Task: estimate the r2SCAN+U shifted to the HSE06 gap result for SrFe3(CO3)4 (R3).
Answer: refractive index at 589 nm (across c) 1.84 and refractive index at 589 nm (along c) 1.63

Task: estimate the HSE06 result for a silicon-on-nitrogen substitution in C6H4Ag2N8 (Pna21) (site 4a at 0.15 0.28 0.47).
Answer: transition level above valence band (+1/0) 0.88 eV, transition level below conduction band (+1/0) 1.97 eV, transition level above valence band (0/-1) 2.26 eV and transition level below conduction band (0/-1) 0.59 eV

Q: What does r2SCAN with HSE06 band edges give for a carbon-on-arsenic substitution in Ga8SbAs7 (F-43m) (site 24g at 0.0 0.25 0.25, in the growth that favours it most)?
A: The formation energy with Fermi level in mid gap is 1.69 eV.

Q: What does r2SCAN give for Ca2GaNbO6 (C2/m)?
A: The static dielectric constant is 34.3.

Task: estimate the MACE-MPA-0 (machine-learned potential) result for TiWCoCu (Pmmm) (+2% uniaxial strain along [001], other dimensions held).
Answer: energy relative to the unstrained cell 4.710 meV/atom and uniaxial stress, positive in tension 5.487 GPa

Task: estimate the HSE06 with spin–orbit coupling result for hole transport in KYS2 (R-3m).
Answer: highest power factor over relaxation time (300 K) 8.7 ×10¹⁰ W/(m K² s), highest power factor over relaxation time (600 K) 22 ×10¹⁰ W/(m K² s) and highest power factor over relaxation time (900 K) 42 ×10¹⁰ W/(m K² s)

Task: estimate the r2SCAN+rVV10 shifted to the HSE06 gap result for C22H36N6NiO2S4 (P-1).
Answer: refractive index at 589 nm (at 23° from b) 1.64, refractive index at 589 nm (at 29° from c) 1.91 and refractive index at 589 nm (at 26° from a) 3.18

Task: estimate the HSE06 result for TlPbRhF6 (P-31c).
Answer: calculated band gap 3.88 eV

Task: estimate the r2SCAN result for LiPdIn2 (Fm-3m).
Answer: wavelength (dip in reflectance) 690 nm and reflectance (dip in reflectance) 49 %

Task: estimate the the Bethe-Salpeter equation (on r2SCAN's bands) result for BPH4 (P31).
Answer: binding energy of the lowest singlet exciton by the Bethe-Salpeter equation 1.443 eV, height of the first bright exciton above the lowest singlet 0.000 meV, separation of the lowest singlet from the first that isn't dark 0.000 meV, total oscillator strength of the first bright exciton 2.89 per nm³, best-polarised oscillator strength of the first bright exciton 8.7 per nm³ and height of the lowest singlet exciton above the lowest triplet 385.9 meV

Q: What does r2SCAN give for ScMn2Ge2 (I4/mmm)?
A: The shear modulus is 46.5 GPa, the Young's modulus is 117 GPa, the Poisson ratio is 0.26, the density is 6.00 g/cm³, the hydrostatic bulk modulus is 78.6 GPa and the universal anisotropy index is 0.38.

Q: What does r2SCAN+rVV10 give for AgIn2AsTe2 (I-4m2)?
A: The mean phonon frequency is 116 cm-1, the Debye temperature of the mean phonon frequency is 223 K, the widest phonon gap is 16 cm-1, the zero point energy is 21.6 meV/atom and the isochoric specific heat at 298 K is 0.217 J/(g K).

Q: What does r2SCAN+rVV10 give for Na2AgU2Se6 (C2/m)?
A: The volume is 26.8 Å³ per atom.

Q: What does HSE06 give for a phosphorus–vacancy defect pair (P_{N}–V_{Ga}) in GaN (gallium(III) nitride) (remark: P_N–v_Ga can rearrange into a lower defect)?
A: The binding energy (positive if they attract) (P_N(0) + v_Ga(-1) → P_N–v_Ga(-1)) is 2.50 eV, the binding energy (positive if they attract) (P_N(0) + v_Ga(-2) → P_N–v_Ga(-2)) is 1.91 eV and the binding energy (positive if they attract) (P_N(0) + v_Ga(-3) → P_N–v_Ga(-3)) is 1.23 eV.

In the lab, TlAgI2 (I4/mcm) shows a volume of 33.30 Å³/atom (diffraction).
Task: estimate the r2SCAN+rVV10 result for TlAgI2 (I4/mcm).
Answer: volume 33.1 Å³ per atom

Task: estimate the r2SCAN result for Mg2Pd4Pt3 (C2/m).
Answer: volume 15.2 Å³ per atom

Task: estimate the r2SCAN result for Sn2Ta2O7 (Fd-3m) (remark: has imaginary modes).
Answer: electronic permittivity 7.07, refractive index 2.66, birefringence 0.000, reflectance below the gap 0.206, electronic polarisability 24.0 Å³ per formula unit and highest polar longitudinal frequency 657 cm-1

Task: estimate the HSE06 result for a tin-on-silicon substitution in amorphous N57.14Si42.86 (remark: this method missed its lab check in oxides; a learned potential made the glass; only 3 of 6 sites gave a value).
Answer: standard deviation over sites of the vertical level above valence band (charge 0 to -1) 0.45 eV

Q: What does HSE06 with spin–orbit coupling give for ZnPd2PtO6 (Cmmm)?
A: The undoped carriers of each sign (300 K) is 1.6e+18 per cm³, the undoped carriers of each sign (600 K) is 1.6e+19 per cm³ and the undoped carriers of each sign (900 K) is 5.8e+19 per cm³.

Q: What does r2SCAN give for Ca4AlSn3 (I4/mcm)?
A: The states at the Fermi level per eV per atom of its element (Ca 3d) is 0.081, the states at the Fermi level per eV per atom of its element (Al 3p) is 0.084, the states at the Fermi level per eV per atom of its element (Sn 5s) is 0.013 and the states at the Fermi level per eV per atom of its element (Sn 5p) is 0.072.

Q: What does r2SCAN give for Co7Si (Fm-3m)?
A: The volume is 10.8 Å³ per atom.

Task: estimate the r2SCAN result for HfV4B2 (Cmmm).
Answer: resistivity times mean free path along worst axis 15.5 ×10⁻¹⁶ Ω m² and spin polarisation of current 0.0 %

Task: estimate the r2SCAN result for La2HfN2S2 (I41/acd).
Answer: bulk modulus 105 GPa

Q: What does r2SCAN give for Pr3WO6(BO3) (P63) (remark: signs depend on the cell's orientation)?
A: The electrons' part of the Pockels coefficient (r33) is 0.33 pm/V, the electrons' part of the Pockels coefficient (r13) is -0.08 pm/V, the electrons' part of the Pockels coefficient (r41) is 0.00 pm/V and the electrons' part of the Pockels coefficient (r51) is -0.08 pm/V.

Measurements on Cu2FeGeSe4 (I-42m) find a density of 5.47 g/cm³ (tetragonal, calculated from X-ray cell).
Task: estimate the r2SCAN result for stannite-type Cu2FeGeSe4.
Answer: energy above hull 13 meV/atom, cohesive energy 3.63 eV/atom and density 5.48 g/cm³

Q: What does r2SCAN+rVV10 give for PaSiBr (R-3m)?
A: The exfoliation energy is 15.5 meV/Å², the exfoliation energy is 36 meV/atom, the layer states at Fermi level is 0.49 per eV per atom, the layer work function is 4.05 eV and the layer net moment is 1.07 μB per formula unit.

Q: What does r2SCAN with spin–orbit coupling give for hole transport in pyrochlore-type Pd2In2O7?
A: The Seebeck coefficient at 600 K (doping 1e+18 per cm³) is 798 μV/K, the Seebeck coefficient at 600 K (doping 1e+19 per cm³) is 600 μV/K, the Seebeck coefficient at 600 K (doping 1e+20 per cm³) is 403 μV/K and the Seebeck coefficient at 600 K (doping 1e+21 per cm³) is 218 μV/K.

Task: estimate the r2SCAN+rVV10 result for PtMnTe4 (P2/m) (remark: not the ground state).
Answer: mean distance from the Pt site to its 6 nearest neighbours 2.698 Å

Task: estimate the HSE06 with spin–orbit coupling result for negative charge carriers (e⁻) in As2TeSe2 (C2/m).
Answer: Seebeck coefficient at 900 K (doping 1e+18 per cm³) -507 μV/K, Seebeck coefficient at 900 K (doping 1e+19 per cm³) -350 μV/K, Seebeck coefficient at 900 K (doping 1e+20 per cm³) -173 μV/K and Seebeck coefficient at 900 K (doping 1e+21 per cm³) -93 μV/K

Q: What does r2SCAN give for YRuIrB2 (I-4m2)?
A: The states at Fermi level with spin-orbit coupling is 0.20 per eV per atom and the cohesive energy with spin-orbit coupling is 6.49 eV/atom.

Q: What does r2SCAN with HSE06 band edges give for Mg on Si's site in Mg2SiO4 (P-3m1) (in the growth that favours it most) (remark: further charges may be stable)?
A: The formation energy with Fermi level at valence band top (charge -1) is 6.07 eV and the formation energy with Fermi level at valence band top (charge -2) is 9.21 eV.

Task: estimate the HSE06 result for PrAgPb (P63mc).
Answer: undoped Seebeck coefficient (a, 300 K) -14 μV/K, undoped Seebeck coefficient (a, 600 K) -20 μV/K, undoped Seebeck coefficient (a, 900 K) -22 μV/K, undoped Seebeck coefficient (c, 300 K) -29 μV/K, undoped Seebeck coefficient (c, 600 K) -50 μV/K and undoped Seebeck coefficient (c, 900 K) -58 μV/K